Simulation summary

formula & symmetry & experimental value & functional & result \\
\hline
Ti2Ca3O7 & #63 & Ti2Ca3O7 (Cmc21): band gap 3.94 eV (single crystal, 300 K, optical absorption) & DFT-HSE06 & computed direct gap E_g^dir 3.81 eV; computed E_gap with SO coupling 3.80 eV \\
KLuPo2 & R-3m & - & r²SCAN+rVV10 & E_above_hull 0.0 meV per atom; energy of cohesion 3.88 eV atom⁻¹; theoretical density 7.26 g/cm^3; DFT+SOC formation energy -1.178 eV atom⁻¹ \\